First-principles data

| Compound | Symmetry | System | Functional | Remark | Result |
|---|---|---|---|---|---|
| Sr4MgZn | P4/mmm | (100) surface, ending in half a plane of Sr2Mg over Sr2Zn | r2SCAN meta-GGA | - | surface energy 0.6 J/m² |
| Ce6PuO12 | R-3 | - | r²SCAN+U | One compound that might be among its lowest competing phases, Ce16O27 (from the Materials Project, space group P1, with 86 atoms in its primitive cell), went uncalculated, so the energy above the hull may be too low | energy above the ground-state hull 0.0 meV per atom |